Simulation summary

Li5Pd3H5 in P4/mmm by r²SCAN -> Wulff-averaged surface energy 0.48 J/m², Wulff area fraction of the main facet family 48 %, flatness of the crystal's equilibrium form 1.81, elongation of the equilibrium crystal shape 1, Wadell sphericity of the Wulff polyhedron 0.79, energy of formation of a 5 nm nanocrystal -0.395 eV atom⁻¹
GaPt3Ca3 in Cmcm by r²SCAN -> shortest Pt–Ga distance 2.54 Å, Pt–Pt nearest-neighbor distance 2.67 Å, shortest Ca–Pt distance 2.99 Å
CuPbO2 in Imma by SCAN -> density 8.93 g/cm³
ZrLi3NaSe4 in P-43m by GGA-PBEsol -> B0 20 GPa
delta-tantalum oxide nitride by r²SCAN -> C11 483 GPa, C12 130 GPa, C13 164 GPa, C33 232 GPa, C44 49.8 GPa, C66 67.8 GPa
α-quartz germanium oxide, vacancy-assisted diffusion of substitutional nitrogen on oxygen sites, singly positive by HSE (remark: r2SCAN's barrier changed by -0.34 eV from the smaller supercell to the larger, so it may not be converged in the cell's size; In r2SCAN a form with the empty site further from the guest, or the host further rearranged, lies up to 1.4 eV below the lowest compact form; The r2SCAN search in 243 sites also met a path whose top is at only about 2.0 eV) -> barrier to long-range migration in three dimensions 2.96 eV
fluorite calcium difluoride, calcium vacancy defect (VCa) by r²SCAN -> (-/2-) charge transition level above the VBM 1.00 eV
beryllium–a-SiO2 interface by r²SCAN with HSE06 band edges (remark: a learned potential made the glass; doubtful) -> φBp 5.46 eV
Zn2Cu3Ni2 in P-1 by r²SCAN -> reflectivity at 450 nm 58 %, reflectivity at 550 nm 60 %, reflectivity at 633 nm 63 %, reflectivity at 650 nm 63 %
titanium disilicide (001) [Cmcm]/copper indium diselenide (110) by r²SCAN+rVV10 -> minimum interfacial distance 2.31 Å, interfacial dipole shift 0.10 eV
Al3Cu2 in P-3m1, (10-10)-plane biaxial strain: +0.8% by r²SCAN -> electronic density of states near the Fermi level (within about 0.2 eV) 0.223 states/eV per atom, strain energy Es 1.248 meV per atom, average in-plane stress (σxx + σyy)/2 (tensile > 0) 1.813 GPa
B19 PtMo by r²SCAN -> lightness (L*) 81, CIELAB a* 1, CIELAB yellow-blue coordinate b* -3, C* value in CIELAB color space 3
ordered K0.5Na0.5MgP in P4mm by r²SCAN -> effective mass of electrons 0.27 m_e
Na2NiC2O6 in R-3 by r²SCAN+U -> net spin moment 0.0 μ_B/atom
magnesium gallium selenide (MgGa2Se4) in P-42m by SOGGA -> computed minimum vertical band gap 1.297 eV [experimental value: MgGa2Se4 (defect chalcopyrite-like, tetragonal, I-4): band gap = 2.96 eV (powder, 300 K, UV-Vis-NIR diffuse reflectance)]
rock salt potassium bromide in Fm-3m, (001) surface plane, 13.1 Å thin film by HSE -> computed minimum vertical band gap 5.497 eV [experimental value: bulk KBr (Fm-3m): band gap = 7.3 eV (threshold of recombination-luminescence excitation)]
Ti3Se4 in C2/m, +3.6% shear strain between [010] and [001] by GGA-PBEsol -> net spin moment 0.0 μ_B/atom
Ti2Mn2BaO7 in Imm2 by r²SCAN+U -> ratio of bulk to shear moduli (K/G) 2.69, longitudinal sound velocity vL 5.82 km/s, transverse sound velocity 2.90 km/s, average elastic wave velocity vm 3.25 km/s, Debye temperature θD 408 K, glass limit of κ_lat 1.1 W m⁻¹ K⁻¹
Nb3CrAl2C2 in P3m1 by PET-OMat-S (machine-learned potential) -> B0 160 GPa
AlAg3Sr in Cmcm by r²SCAN (remark: elastically unstable) -> C11 74.9 GPa, C12 55.2 GPa, C13 45.3 GPa, C22 106 GPa, C23 44.2 GPa, C33 90.1 GPa
zirconium orthosilicate (ZrSiO4) in I41/amd, fluorine-yttrium pair (FO–YZr) by HSE (remark: the host may rearrange around F_O–Y_Zr(-2); the host may rearrange around F_O(-1)) -> Eb (energy cost of separating the pair) for Fermi level at the host's own trapped electron's level -0.13 eV
NiMnCl6 in P-31m, neutral chlorine interstitial (Cl_i), supercell of 24 atoms by r²SCAN+rVV10 -> maximum host-atom displacement 0.671 Å
Ga2In4O9 in Cmcm by r²SCAN -> V/N 12 Å3/atom
Sc4NiPt2 in R-3m by r²SCAN -> N(EF) 0.56 per eV per atom